DFT-r2SCAN gives BaAg2Au2 [I4/mmm] a spectral extent of optical hyperbolicity of 0.00 eV and an average imaginary part of the interband relative permittivity (800–2500 nm) of 34.

DFT (LDA) gives lutetium monotelluride [No. 187] (on the lattice of ZrTe) (remark: without LO-TO splitting) a top zone-centre optical mode of 207 1/cm.

DFT-HSE06 predicts that Na3MnTi2Te6 [C2/m] has a computed smallest valence-to-conduction band separation at the same k-point of 0.68 eV.

DFT-r2SCAN predicts that a Ba4 Hf1 O6(11-20) slab [No. 167] has a surface energy per unit area of 0.66 J m⁻².

DFT-PBEsol gives As1 La1 Sc1 Te1 [No. 160] a lowest optical phonon frequency at Γ (imaginary shown as negative) of 107.0 1/cm, a phonon-limited in-plane resistivity ρab at 300 K of 42.02 micro-ohm cm, a phonon-limited electrical resistivity ρc at 300 K of 128.9 micro-ohm cm, an EPC constant λ of 0.318 and a 300 K electron mean free path of 4.305 nm.

DFT-r2SCAN predicts that Cu4 Ga1 Mg1 [No. 216] has an elastic tensor component C11 of 150 GPa, an elastic tensor component C12 of 102 GPa and an elastic tensor component C44 of 44.9 GPa.

SCAN+rVV10 gives 3R graphite (carbon) an atomic volume of 8.7 A^3/atom. Experiment gives it a volume of 8.74 Å³/atom (diffraction).

r2SCAN, against HSE06's band edges predicts that F in an interstitial position (F_i) in Mg1 N4 Ta2 [No. 63] has a donor transition level below the conduction band minimum of 0.04 eV, an acceptor level above the VBM of 1.23 eV and a deepest defect transition level, from the nearer of the VBM and CBM of 0.44 eV.

DFT-HSE06 predicts that the (011) surface of KP [P212121] (ending in K over K and K, from the bulk band edges) has an E_vac − E_VBM of 2.04 eV.

r2SCAN+rVV10 predicts that Na3NpSn2Te6 [C2/m] has a magnetic moment per atom of 0.00 μ_B/atom.

DFT (LDA) predicts that Ta4W3 [P6/mmm] has a D(E) averaged from about 0.2 eV below to about 0.2 eV above EF of 0.812 states/eV per atom.

DFT-PBEsol gives CaReF6 [R-3m] (on the lattice of SrReF6) a lowest optical phonon frequency at Γ (imaginary shown as negative) of 78.71 1/cm.